crystal, space group, case, functional, remark, result, experiment
BaSc2Se4, Fd-3m, -, r²SCAN, -, enthalpy of formation -1.93 eV atom⁻¹, -
Mn2Fe3Ni3, "P4mm, No. 99", -, PBEsol, doubtful: a reported test of magnetic order or of stability may not show what is said of it, largest atomic spin magnetic moment 2.771 μ_B, -
BaNdGaO4, "P2_12_12_1, No. 19", Zr on the Nd site, DD-RSH-CAM, 4f levels left out, trap level E_t − E_v (+/−) 5.06 eV; trap depth E_c − E_t (+/−) 1.68 eV, -
As2Te2S, "R-3m, No. 166", -, r²SCAN+rVV10 shifted to the HSE06 gap, -, refractive index perpendicular to the c axis at 589 nm 5.92; c-axis refractive index at 589 nm 6.83, -
Na2BeBr4, "Pnma, No. 62", -, r²SCAN+rVV10, -, EFG V_zz (Be) -0.042 ×10²¹ V/m²; EFG asymmetry parameter η at the Be site 0.25; abs(C_Q) for Be 0.054 MHz; highest Be NQR frequency 0.027 MHz, -
silicon dioxide, "C2/m, No. 12", -, r²SCAN+U+rVV10, -, volume per atom 14.1 Å³ per atom, SiO2 (P3221): volume 12.54 Å³/atom (diffraction)
K2Np2O7, "Imma, No. 74", -, r²SCAN, -, volume per atom 16.5 Å³ per atom, -
C18H14BrNO, P21, -, HSE06, -, theoretical min. direct gap 2.49 eV; theoretical energy gap including spin-orbit interaction 2.47 eV, -
YSc3O6, P21/m, at 600 K, r²SCAN, -, cubic-to-harmonic force ratio in percent at classical thermal displacements 18; percent of heat-carrying phonon scattering due to four-phonon processes 8; percentage contribution of tunneling to thermal conductivity 26, -
Sr2MgIn3, Cm, -, AM05, -, density of states within about 0.4 eV of the Fermi energy 0.439 states/eV per atom, -
YAgSe2, C2/m, +1.5% biaxial strain in the (100) plane, SCAN+rVV10, doubtful, conduction-band effective mass 1.02 m₀, -
UP2S7, "Fddd, No. 70", -, r²SCAN+rVV10, -, C11 18.0 GPa; C12 12.1 GPa; C13 8.3 GPa; C22 29.2 GPa; C23 13.6 GPa; C33 66.7 GPa, -
Sc2SeS2, "Immm, No. 71", "neutral vacant Sc site, μ_Sc at the Sc-rich limit", r²SCAN, -, ΔE_f without atomic relaxation 9.11 eV; change in net magnetic moment 1 μ_B, -
MnP-type rhodium silicide(101), -, "outermost layer Si, subsurface Si and 2 Rh", r²SCAN, -, average surface stress (f_xx + f_yy)/2 (positive in tension) 3.2 N/m, -
CdS2O7, P21/c, -, r²SCAN, -, E_above_hull 0.0 meV per atom; cohesive energy per atom 4.10 eV atom⁻¹; calculated density 3.42 g/cm3, -
Ba4MgS5, "R-3m, No. 166", -, HSE06, -, wavenumber of the lowest-lying optical phonon at the Brillouin zone centre (negative if imaginary) 43.80 1/cm, -
MoNi14Cu, "P4/mmm, No. 123", -, r²SCAN, -, magnetisation μ_0M 0.50 T; spin polarisation P(E_F) -70 %, -
SrCa5Mg4, P4/mmm, -, r²SCAN, -, bare conduction-electron plasma energy E_p 4.54 eV; lowest principal unscreened plasma frequency 3.99 eV; lowest plasmon excitation energy 9.23 eV; −ε′/ε″ (633 nm) 0.90; total solar absorptance of an opaque surface 29 %; T_vis of a 10 nm film 49 %, -
HfSnSe2Te2, "C2/m, No. 12", -, HISS, -, theoretical bandgap 0.00 eV, -
CsKPdGe2, "P-6m2, No. 187", -, r²SCAN, -, wavenumber of the lowest-lying optical phonon at the Brillouin zone centre (negative if imaginary) 22.85 1/cm, -
Lu3Ni6Si2, "Im-3m, No. 229", -, r²SCAN, -, DOS at the Fermi level 0.27 per eV per atom, -
RbCuCrTe2S, "P2_1/m, No. 11", -, r²SCAN+rVV10, -, magnetic moment 0.45 μ_B/atom, -
Ba2Sc2Sn2O, I4/mmm, -, r²SCAN, -, density of states at the Fermi level with spin-orbit coupling 0.00 per eV per atom, -
CaCu3Sn2, "C2/m, No. 12", -, r²SCAN, -, spectral extent of optical hyperbolicity 0.00 eV; mean imaginary part of the interband dielectric function from 800 to 2500 nm 27, -
CsBa2Ta3O10, P4/mmm, Ba vacancy, r²SCAN with HSE06 band edges, -, number of singly occupied orbitals in the +1 charge state 1; number of singly occupied orbitals in the 0 charge state 0.00; number of singly occupied orbitals in the -2 charge state 0.00, -
CaLaRhPd, Amm2, -, r²SCAN, -, C44 23.4 GPa; C55 29.6 GPa; C66 25.4 GPa, -
V3WSe8, "Cm, No. 8", -, r²SCAN+rVV10, -, χ (monolayer) 5.48 eV; layer height h from lowest to highest nucleus 3.27 Å; lattice strain on going from bulk to free-standing monolayer 0.0 %; interlayer spacing in the crystal 6.42 Å; minimum interlayer atom–atom distance 3.70 Å, -
MoFeSi, "Pnma, No. 62", -, r²SCAN, -, max. atomic moment 2.43 μ_B; magnetisation μ_0M 0.00 T; abs(P(E_F)) 0.00 %; ferromagnetic stabilization energy relative to the lowest competing magnetic order -31 meV per magnetic atom, -
TmCuO2, "R-3m, No. 166", -, Boltzmann equation in the hybrid HSE06, -, "relative weight of the Wigner coherence term in κ_lat at 300 K (BTE with the HSE06 hybrid functional) 0.00 %; κ_L,max/κ_L,min at 300 K (HSE06, BTE) 1.51; smallest eigenvalue of κ_lat (HSE06, phonon BTE, T = 300 K) 22.54 W/(m K); average phonon linewidth-to-frequency ratio at 300 K from the Boltzmann transport equation with HSE06 1.30 %; orientationally averaged κ_ph at T = 300 K from the BTE with HSE06 force constants 26.34 W/(m K); isotropically averaged κ_ph for 20 nm grains at 300 K at the HSE06 level 5.13 W/(m K)", -
K2ErYTe4, "P2/m, No. 10", -, r²SCAN+rVV10, 4f levels left out, E_above_hull 0.0 meV per atom; calculated density 5.07 g/cm3; formation energy E_f calculated with spin–orbit coupling (SOC) -1.638 eV atom⁻¹, -
ordered Cs0.5Li0.5SrI3, "R3, No. 146", -, r²SCAN+rVV10, -, enthalpy of formation -1.74 eV atom⁻¹, -
Sc3TaCo4(001), "P4/mmm, No. 123", -, r²SCAN, -, specific surface energy 1.97 J/m^2, -